Computed values

At the HSE06 + SOC level, holes in NZP-type BaZr4(PO4)6 (remark: The holes are so heavy that they may hop rather than move in bands, which the calculation assumes) shows a thermopower S with 1e+18 carriers/cm³ at 300 K of 776 μV K⁻¹, a thermopower S with 1e+19 carriers/cm³ at 300 K of 578 μV K⁻¹, a thermopower S with 1e+20 carriers/cm³ at 300 K of 379 μV K⁻¹ and a thermopower S with 1e+21 carriers/cm³ at 300 K of 182 μV K⁻¹.
According to r2SCAN+U and HSE06, Fe2(HPO3)F2 (Pnma) has a static εr of 6.9.
According to hybrid DFT (HSE06), Ba2In2O5 (P4/mmm) has a calculated energy band gap of 1.45 eV. In experiments on Ba2In2O5 (Ima2), the optical gap is 2.94 eV (at an unstated temperature, by diffuse reflectance spectroscopy, on a polycrystal).
At the r2SCAN+rVV10 level, CoPt3Te8 (C2/m) shows a stiffness matrix element C46 of -15.8 GPa.
According to DFT (r2SCAN), La2Pd3PtGa4 (P-4m2) has a Re(ε) at 633 nm of -6.7 and an Im(ε) at 633 nm of 14.
At the DFT (r2SCAN) level, Mg2CrN3 (Cmc21) (600 K) shows a lattice thermal conductivity (kL) of 12 W/(m K), a phonon thermal conductivity of the isotopically pure crystal of 12 W/(m K), a phonon thermal conductivity κph in grains of size 100 nm of 8.3 W/(m K), a lattice component of thermal diffusivity of 3.7 mm²/s, a constant-volume volumetric heat capacity ρc_v of 3.21 MJ/(m³ K) and a heat-capacity-weighted anharmonic linewidth (% of frequency) of 2.6.
At the r2SCAN+U level, RbVO(PO4) (P212121) shows a formation energy per atom of -2.56 eV/atom.
At the r2SCAN+U level, Mg3Ni5O8 (R-3m) shows a stiffness matrix element C11 of 349 GPa, a stiffness matrix element C12 of 114 GPa, a stiffness matrix element C13 of 115 GPa, a stiffness matrix element C33 of 337 GPa, a stiffness matrix element C44 of 119 GPa and a stiffness matrix element C14 of -3.5 GPa.